## LiAg2NbS4 (space group P-42m)
PBE0 results
theoretical band gap: 3.19 eV

## BaSm2PdO5 (space group P4/mbm), at 600 K
r2SCAN meta-GGA results
median free path (heat carriers): 4.9 nm
median speed (heat carriers): 2.5 km/s
median lifetime (heat carriers): 2.2 ps

## dimanganese antimonide (space group P4/nmm)
MS-B86bl results
remark: not the ground state
magnetic moment: 2.39 μB/atom
measured: saturation moment per atom 0.553 μB (polycrystal, SQUID magnetometry)

## Cs2Pb(SO4)2 (space group R-3m)
HSE06 hybrid DFT results
theoretical least direct gap: 5.98 eV
theoretical band gap with spin-orbit coupling: 5.02 eV
theoretical least direct gap with spin-orbit coupling: 5.27 eV

## zinc tin antimonide (space group I-42d), Al substituting for Sn (AlSn)
r2SCAN+rVV10 with HSE06 band edges results
transition level above valence band (0/-1): 0.02 eV
transition level below conduction band (0/-1): 0.56 eV

## TaCo5 (space group Pmmn), (130) surface
r2SCAN meta-GGA results
surface energy: 2.43 J/m2

## Bi2In4S9 (001) [P2_1/m]/Bi2S3 (100) [Pnma] heterojunction
r2SCAN+rVV10 with HSE06 band edges results
valence offset (film less substrate): 0.0723 eV
conduction offset (film less substrate): 0.751 eV

## Rb3YAc2Se6 (space group C2/m)
r2SCAN+rVV10 results
field gradient Vzz (Y): 0.82 ×10²¹ V/m²
field gradient's asymmetry (Y): 0.03
field gradient Vzz (Ac): 12.4 ×10²¹ V/m²
field gradient's asymmetry (Ac): 0.00

## YSi2 (space group P6/mmm), (0001) surface, ending in half a plane of Si over Y
r2SCAN meta-GGA results
surface energy: 1.17 J/m2

## chalcopyrite-type CuPN2, Cu vacancy (VCu)
HSE06 hybrid DFT results
remark: further charges may be stable
transition level above valence band (0/-1): 0.43 eV
transition level below conduction band (0/-1): 2.86 eV

## Y3Cu5 (041) surface (space group Cmcm)
r2SCAN meta-GGA results
surface energy: 1.23 J/m2

## C5H7N11O6 (space group P-1), at 1 GPa
r2SCAN+D3(BJ) results
remark: doubtful
hole mass (harmonic mean over directions): 8.065 m_e

## Hg4Zn3Se2Te5 (space group R3m)
Stillinger-Weber (force field) results
lowest optical phonon at the zone centre (negative if imaginary): 19.15 cm⁻¹

## Fe2GaVO6 (space group R3)
HSE06 hybrid DFT results
formation energy: -2.03 eV/atom

## T2-MgAl2C2 (space group P-3m1)
DFT (PBEsol) results
remark: without LO-TO splitting
highest zone-center phonon: 651 cm-1

## W2Nb3C5 (space group P-6m2)
HSE06 hybrid DFT results
remark: doubtful: it includes the strain energy of another functional's geometry
formation energy: -0.20 eV/atom

## germanium dioxide (space group Pbca)
HSEsol results
theoretical least direct gap: 4.41 eV
density: 6.14 g/cm³
energy above competing phases: 63 meV/atom
measured: GeO2 (rutile, P42/mnm): band gap 4.6 eV; GeO2 (α): density 6.239 g/cm³

## zinc telluride (space group P6_422), +2.4% biaxial strain in the (11-20) plane, other dimensions held
DFT (PBEsol) results
energy relative to the unstrained cell: 10.78 meV/atom
mean in-plane stress, positive in tension: 2.868 GPa

## B6C (space group R-3m)
r2SCAN meta-GGA results
vibrational free energy (50 K): 135 meV/atom
vibrational free energy (100 K): 135 meV/atom
vibrational free energy (200 K): 133 meV/atom
vibrational free energy (298 K): 129 meV/atom
vibrational free energy (600 K): 95 meV/atom
vibrational free energy (1000 K): 4 meV/atom

## BiSbTe3 (space group P2/m), Ti substituting for Bi (TiBi)
r2SCAN+rVV10 with HSE06 band edges results
transition level above valence band (+1/0): 0.30 eV
transition level below conduction band (+1/0): 0.33 eV

## MnPdGe (10-10) surface (space group P-62m), terminated by Mn over Ge
r2SCAN meta-GGA results
outer atoms move out from slab middle (Mn): -0.24 Å

## dolomite-type MgCd(CO3)2 (space group R-3)
r2SCAN with spin–orbit coupling results
valence spin splitting: 0.00 meV
valence spin splitting coefficient α: 0.00 eV Å
conduction spin splitting: 0.00 meV
conduction spin splitting coefficient α: 0.00 eV Å

## WSn3S5Se3 (space group Cm), neutral W interstitial, 24-atom cell, from the pure elements
MACE-MPA-0 (machine-learned potential) results
formation energy: 0.77 eV

## LiVF6 (space group C2/m)
r2SCAN meta-GGA results
electron effective mass: 12.00 m_e

## LiMgGaO3 (space group Cmc21)
DD-r2SCANH with spin-orbit coupling results
theoretical band gap: 6.40 eV

## Cu3PSe4 (space group P-43m), +1% biaxial strain in the (001) plane
HSE03 results
volume: 21.0 Å³/atom
measured: unstrained Cu3PSe4 (Pmn21): volume 20.39 Å³/atom (diffraction)

## CsFeMo2O8 (space group P-3m1)
r2SCAN+U results
electron density of states mass: 6.3 m_e
effective density of conduction states at 300 K: 4e+20 per cm³
distance to the next conduction band of its spin: 0.09 eV
hole mass: 6.2 m_e
hole density of states mass: 8.8 m_e
effective density of valence states at 300 K: 6.6e+20 per cm³

## YbHAt (space group P4/nmm)
r2SCAN+rVV10 results
volume: 24.0 Å³/atom

## Ta4W (space group R-3m)
HSE06 hybrid DFT results
formation energy: -0.05 eV/atom

## cubic diamond (carbon), Be-N pair (BeC–NC)
r2SCAN meta-GGA results
binding energy (positive if they attract) (Be_C(0) + N_C(+1) → Be_C–N_C(+1)): 2.48 eV
binding energy (positive if they attract) (Be_C(-1) + N_C(+1) → Be_C–N_C(0)): 3.28 eV
binding energy (positive if they attract) (Be_C(-2) + N_C(+1) → Be_C–N_C(-1)): 4.22 eV

## Ti2Pd3Ag (space group P4mm)
r2SCAN meta-GGA results
unscreened plasma energy of free electrons: 3.88 eV
least unscreened plasma energy over polarisations: 2.98 eV
lowest plasmon: 10.56 eV
sunlight absorbed by an opaque piece: 48 %
daylight through a 10 nm film: 21 %
width of hyperbolic range: 0.00 eV

## Ir3NiCu2 (space group P4mm)
r2SCAN meta-GGA results
density: 16.44 g/cm³
mean distance to the nearest neighbour: 2.560 Å
lattice constant a: 2.696 Å
lattice constant c: 10.60 Å
mean distance from the Ir site to its 12 nearest neighbours: 2.650 Å